AgScSnSeS2 in Cmcm, #63 / r²SCAN / average volume per atom 23 A^3/atom
MnP-type WP in Pnma, +1% uniaxial strain along [100] / PBEsol / average volume per atom 14 A^3/atom; vs expt.: unstrained WP (Pnma): volume = 14.39 Å³/atom (diffraction)
LiClO4 in Pnma / PBE+D3 / average volume per atom 12 A^3/atom; vs expt.: volume = 11.91 Å³/atom (173 K, diffraction)
Ga2Al2As3P in Fmm2, #42 / r²SCAN / average volume per atom 22 A^3/atom
d-type KCuF3 / r²SCAN / average volume per atom 13 A^3/atom; vs expt.: KCuF3 (I4/mcm): volume = 13.49 Å³/atom (diffraction)
cubic CaSiO3 perovskite in Pm-3m, -4.5% uniaxial strain along [001] / rigid-ion Morse (force field) / average volume per atom 10 A^3/atom; vs expt.: unstrained CaSiO3 (P-1): volume = 12.18 Å³/atom (diffraction)
Ti4NiRu3 in Pmmm / r²SCAN / average volume per atom 14 A^3/atom
Cu5MnF12 in C2/m, #12 / r2SCAN+U / average volume per atom 12 A^3/atom
Nb2Co3Ga in P63/mmc, #194 / r²SCAN / average volume per atom 14 A^3/atom
Ir4SbAs3Te4 in P1, #1 / PBEsol / average volume per atom 20 A^3/atom
BeSO4 in I-4, #82 / revPBE+D3 / average volume per atom 11 A^3/atom; vs expt.: volume = 11.59 Å³/atom (diffraction)
MgZrN2 in I41/amd, #141 / PET-OMat-S (machine-learned potential) / average volume per atom 12 A^3/atom
Zr3TaC2N2 in R-3m, #166, +1% biaxial strain in the (0001) plane / PBEsol / average volume per atom 12 A^3/atom
Ba(IO3)2·H2O in C2/c, #15 / HSE06 / average volume per atom 15 A^3/atom; vs expt.: volume = 14.91 Å³/atom (diffraction)
CsRbK4Br6 in C2/m / PBEsol / average volume per atom 38 A^3/atom
Ba2NiIr3Sn4 in P-4m2, #115 / r²SCAN / average volume per atom 23 A^3/atom